Calculated properties

LiV2N3 in C2/m by r²SCAN -> volume 8.3 Å³/atom
Au₃Zn₂Al in No. 65, 2.5 GPa by PBEsol -> volume 15.2 Å³/atom
Bi₃Te₂Se₂ in No. 12 by r²SCAN+rVV10 -> volume 32.9 Å³/atom
V2In3 in C2/m by SevenNet-l3i5 (machine-learned potential) (remark: doubtful: it relaxed to a cell whose proportions differ from the given one's by over 8%) -> volume 19.4 Å³/atom
Na₃OsO₅ in No. 152 by r²SCAN -> volume 13.0 Å³/atom
HfNi₂Si₃ in No. 139 by r²SCAN -> volume 13.8 Å³/atom
Ba24Ge7O36(CO4) in I-4m2 by r²SCAN -> volume 17.1 Å³/atom
MgC2 in C2/m by HSE06 -> volume 12.1 Å³/atom
Y₄Co₃Pt in No. 123 by MACE-MPA-0 (machine-learned potential) -> volume 19.6 Å³/atom
BaMg₂AsBi in No. 8, ordered Cm structure with 61% unlike-atom pairs by HSE06 -> volume 30.4 Å³/atom
BeCdGe₂As₄ in No. 121 by PBEsol -> volume 22.1 Å³/atom
Sr₄Ir₆O₁₉ in No. 197 by r²SCAN -> volume 13.8 Å³/atom
Sr3SbBO3 in P63/mmc by r²SCAN+rVV10 -> volume 20.9 Å³/atom
Pb₂Br₃F in No. 12 by r²SCAN+rVV10 -> volume 29.6 Å³/atom
Ca₃MgN₂ in No. 12 by r²SCAN+rVV10 -> volume 21.8 Å³/atom
Hf2InC in R-3m by r²SCAN -> volume 17.6 Å³/atom
C8H15NO6 in P1 by r²SCAN+rVV10 -> volume 8.3 Å³/atom
Cd₀.₉Zn₀.₁SnAs₂ in No. 122, random mixed crystal by r²SCAN+rVV10 -> volume 27.7 Å³/atom
ZnP2O6 in Cc by r²SCAN -> volume 13.2 Å³/atom; vs measured: volume 13.17 Å³/atom (293 K, diffraction)
XeC2O4F2 in C2/m, at 1.5 GPa by LDA -> volume 13.8 Å³/atom
Zr₃TaFe₈ in No. 160 by r²SCAN -> volume 14.5 Å³/atom
ordered Sr₀.₅Ca₀.₅La₂InN in No. 139, uniaxial [110] strain of +2.4% by r²SCAN -> volume 27.2 Å³/atom
LuP3O9 in Cc by r²SCAN -> volume 14.3 Å³/atom; vs measured: LuP3O9 (R-3): volume 14.67 Å³/atom (100 K, diffraction)
ordered Ta₀.₅Nb₀.₅Pt₂Al₃ in No. 139 by LDA -> volume 14.9 Å³/atom